crystal  space group  theory  result  experiment
AlCoTi  P-62m  DFT-r2SCAN  hull distance 87 meV/atom; cohesive energy (E_coh) 4.80 eV/atom; total density of states (TDOS) at E_F 0.61 per eV per atom; bare Sommerfeld coefficient 4.35 mJ/(mol K²); crystal density 5.42 g/cm³  -
ScZr2Zn2  P4/mbm  DFT-r2SCAN  hull distance 75 meV/atom; cohesive energy (E_coh) 3.89 eV/atom; total density of states (TDOS) at E_F 0.97 per eV per atom; bare Sommerfeld coefficient 11.40 mJ/(mol K²); crystal density 5.98 g/cm³  -
Nb3CP  Cmcm  DFT-r2SCAN  hull distance 13 meV/atom; cohesive energy (E_coh) 6.89 eV/atom; total density of states (TDOS) at E_F 0.54 per eV per atom; bare Sommerfeld coefficient 6.35 mJ/(mol K²); crystal density 7.58 g/cm³  -
Al4PdSc  Cmcm  DFT-r2SCAN  hull distance 80 meV/atom; cohesive energy (E_coh) 4.32 eV/atom; total density of states (TDOS) at E_F 0.28 per eV per atom; bare Sommerfeld coefficient 4.02 mJ/(mol K²); crystal density 4.17 g/cm³  -
In2Y2Sr  P4/mbm  DFT-r2SCAN  hull distance 110 meV/atom; cohesive energy (E_coh) 3.41 eV/atom; total density of states (TDOS) at E_F 0.54 per eV per atom; bare Sommerfeld coefficient 6.40 mJ/(mol K²); crystal density 5.31 g/cm³  -
Zn5PtLa2  Cmcm  DFT-r2SCAN  hull distance 31 meV/atom; cohesive energy (E_coh) 3.18 eV/atom; total density of states (TDOS) at E_F 0.55 per eV per atom; bare Sommerfeld coefficient 10.40 mJ/(mol K²); crystal density 8.21 g/cm³; formation enthalpy with spin-orbit coupling -0.560 eV/atom  -
PbYb  P4/mmm  DFT-r2SCAN  hull distance 0.0 meV/atom; cohesive energy (E_coh) 3.06 eV/atom; total density of states (TDOS) at E_F 0.65 per eV per atom; bare Sommerfeld coefficient 3.06 mJ/(mol K²); crystal density 11.15 g/cm³; formation enthalpy with spin-orbit coupling -0.658 eV/atom  formation enthalpy = -130 kJ/mol (300 K, direct synthesis calorimetry)
SrMg5Sn2  Immm  DFT-r2SCAN  hull distance 47 meV/atom; cohesive energy (E_coh) 2.41 eV/atom; total density of states (TDOS) at E_F 0.28 per eV per atom; bare Sommerfeld coefficient 5.36 mJ/(mol K²); crystal density 3.50 g/cm³; formation enthalpy with spin-orbit coupling -0.301 eV/atom  -
In2AuBaSi  I4mm  DFT-r2SCAN  hull distance 20 meV/atom; cohesive energy (E_coh) 3.53 eV/atom; total density of states (TDOS) at E_F 0.31 per eV per atom; bare Sommerfeld coefficient 3.60 mJ/(mol K²); crystal density 7.79 g/cm³; formation enthalpy with spin-orbit coupling -0.554 eV/atom  -
ZrAu  P4/nmm  DFT-r2SCAN  hull distance 0.0 meV/atom; cohesive energy (E_coh) 5.16 eV/atom; total density of states (TDOS) at E_F 0.52 per eV per atom; bare Sommerfeld coefficient 2.44 mJ/(mol K²); crystal density 12.01 g/cm³; formation enthalpy with spin-orbit coupling -0.621 eV/atom  -
FeMn4Ti5  P4/mmm  DFT-r2SCAN  hull distance 4 meV/atom; cohesive energy (E_coh) 4.24 eV/atom; total density of states (TDOS) at E_F 0.80 per eV per atom; bare Sommerfeld coefficient 18.7 mJ/(mol K²); crystal density 6.24 g/cm³  -
Pd8SiSb2  C2/m  DFT-r2SCAN  hull distance 38 meV/atom; cohesive energy (E_coh) 4.34 eV/atom; total density of states (TDOS) at E_F 0.29 per eV per atom; bare Sommerfeld coefficient 7.4 mJ/(mol K²); crystal density 10.51 g/cm³; formation enthalpy with spin-orbit coupling -0.465 eV/atom  -
Ga3NbTi2  Cmmm  DFT-r2SCAN  hull distance 26 meV/atom; cohesive energy (E_coh) 4.53 eV/atom; total density of states (TDOS) at E_F 0.50 per eV per atom; bare Sommerfeld coefficient 7.14 mJ/(mol K²); crystal density 7.02 g/cm³  -
Mn2Ca2N3  C2/m  DFT-r2SCAN  hull distance 10 meV/atom; cohesive energy (E_coh) 4.47 eV/atom; total density of states (TDOS) at E_F 0.13 per eV per atom; bare Sommerfeld coefficient 2.17 mJ/(mol K²); crystal density 4.14 g/cm³  -
IrAg6Br12  R-3  r²SCAN+rVV10  hull distance 23 meV/atom; cohesive energy (E_coh) 2.69 eV/atom; total density of states (TDOS) at E_F 0.46 per eV per atom; bare Sommerfeld coefficient 20.7 mJ/(mol K²); crystal density 5.98 g/cm³; formation enthalpy with spin-orbit coupling -0.351 eV/atom  -
ScNi4Ga  F-43m  DFT-r2SCAN  hull distance 19 meV/atom; cohesive energy (E_coh) 4.66 eV/atom; total density of states (TDOS) at E_F 0.74 per eV per atom; bare Sommerfeld coefficient 10.38 mJ/(mol K²); crystal density 7.71 g/cm³  -